Computed values

DFT-r2SCAN predicts that antiperovskite K3BrO has an atomic volume of 28.1 Å³/atom.
r²SCAN+rVV10 predicts that CaCrHO2 (P4_2/mnm) has an atomic volume of 10.4 Å³/atom.
r²SCAN+rVV10 predicts that Cs3BiCl6 (I4/m) has an atomic volume of 38.3 Å³/atom. In experiments on Cs3BiCl6 (C2/c), the volume is 36.04 Å³/atom (diffraction).
PET-OMAD-S (machine-learned potential) gives Sc2Ge (P6_3/mmc) an atomic volume of 18.8 Å³/atom.
SCAN predicts that zinc-blende InAs (F-43m) has an atomic volume of 28.2 Å³/atom. When it is measured, the volume is 27.79 Å³/atom (diffraction).
DFT-r2SCAN gives Li2CuFeO4 (I-4m2) an atomic volume of 8.6 Å³/atom.
DFT-r2SCAN predicts that Y2AlGe2 (P4/mbm) has an atomic volume of 21.1 Å³/atom.
DFT-PBEsol gives rock-salt BaTe an atomic volume of 41.8 Å³/atom. In the lab, it shows a volume of 42.62 Å³/atom (diffraction).
DFT-r2SCAN gives FePd7 (P63/mmc) an atomic volume of 14.7 Å³/atom.
DFT-PBEsol gives rock-salt TaC (Fm-3m) (at 16 GPa) an atomic volume of 10.5 Å³/atom. Experiment gives TaC (Fm-3m) at ambient pressure a volume of 11.04 Å³/atom (diffraction).
DFT-r2SCAN predicts that LaN2 (Fm-3m) has an atomic volume of 16.6 Å³/atom.
PBE+D3(BJ) predicts that rutile GeO2 (+1% biaxial strain in the (001) plane) has an atomic volume of 9.8 Å³/atom. As measured, unstrained GeO2 (P42/mnm) has a volume of 9.21 Å³/atom (diffraction).
DFT (LDA) predicts that KI (Fm-3m) has an atomic volume of 39.5 Å³/atom. In experiments on it, the volume is 44.09 Å³/atom (diffraction).
r²SCAN+rVV10 gives SbAsTe2I2 (P3m1) an atomic volume of 34.0 Å³/atom.
r²SCAN+rVV10 predicts that LiCdAlF6 (P312) has an atomic volume of 12.4 Å³/atom.
DFT-PBEsol gives ZrBe2 (P6_3/mmc) an atomic volume of 13.3 Å³/atom.
DFT-r2SCAN gives Mn2Be3Ga (R-3m) an atomic volume of 10.8 Å³/atom.
r²SCAN+D4 gives BiCl3 (P21/c) an atomic volume of 29.8 Å³/atom. Experimentally, BiCl3 (Pna21) has a volume of 27.58 Å³/atom (diffraction).
PET-MAD-S 1.6 (machine-learned potential) predicts that In (I4/mmm) has an atomic volume of 26.0 Å³/atom. When it is measured, the volume is 25.49 Å³/atom (diffraction).
PET-MAD-S 1.6+D3(BJ) (machine-learned potential) gives InN (+3% biaxial strain in the (0001) plane) an atomic volume of 15.9 Å³/atom. Measurements on unstrained InN (P63mc) find a volume of 15.39 Å³/atom (diffraction).
DFT-r2SCAN gives NaAlS2 (R-3m) an atomic volume of 17.9 Å³/atom.
DFT-r2SCAN predicts that CdZnO2 (P-4m2) has an atomic volume of 13.8 Å³/atom.
PET-OMat-S (machine-learned potential) gives AuCu2I3 (P3m1) an atomic volume of 30.0 Å³/atom.
rev-vdW-DF2 gives SO3Cl2 (P21) an atomic volume of 20.0 Å³/atom.
DFT-r2SCAN predicts that Si7BC7N (R3m) has an atomic volume of 9.9 Å³/atom.
GFN1-xTB (tight binding) gives Sn3Si5 (Pm) an atomic volume of 25.5 Å³/atom.
r²SCAN+D3(BJ) predicts that zinc-blende AlAs (F-43m) (+1.6% uniaxial strain along [001]) has an atomic volume of 22.8 Å³/atom. Experimentally, unstrained AlAs (F-43m) has a volume of 22.67 Å³/atom (diffraction).
r²SCAN+U+rVV10 predicts that AlCrCl6 (R3) has an atomic volume of 22.1 Å³/atom.
DFT-PBEsol gives ZrTiSi4 (P2/c) an atomic volume of 15.1 Å³/atom.
DFT-r2SCAN predicts that AgF (C2/c) has an atomic volume of 14.3 Å³/atom. Experimentally, AgF (Fm-3m) has a volume of 14.89 Å³/atom (diffraction).
DFT-r2SCAN predicts that LiNbRuIn (F-43m) has an atomic volume of 15.8 Å³/atom.
non-SCC DFTB (tight binding) predicts that rutile-type SiO2 (at 2 GPa) has an atomic volume of 7.4 Å³/atom. In the lab, SiO2 (P42/mnm) at ambient pressure shows a volume of 7.75 Å³/atom (diffraction).